DFT results

With r²SCAN+rVV10, we obtain for tetragonal Ni5SnS2 (space group No. 139) a slope of ln(magnetic moment) vs. ln(volume) of 1.52 and a bulk modulus of 53.7 GPa.
With r2SCAN, we obtain for L12 VPd3 a slope of ln(magnetic moment) vs. ln(volume) of 1.31 and a bulk modulus of 179 GPa. Experimentally, VPd3 (I4/mmm) has a bulk modulus of 180.3 GPa (ultrasonic sound velocities at 10 MHz).
With r2SCAN, we obtain for monoclinic LuScTiCo3 (space group No. 12) (remark: doubtful) a net spin moment of 0.2 μB per atom.
With r2SCAN, we obtain for La2PtAg (space group P21/m) an intensity reflection coefficient at 450 nm of 39 %, an intensity reflection coefficient at 550 nm of 45 %, an intensity reflection coefficient at 633 nm of 53 % and an intensity reflection coefficient at 650 nm of 54 %.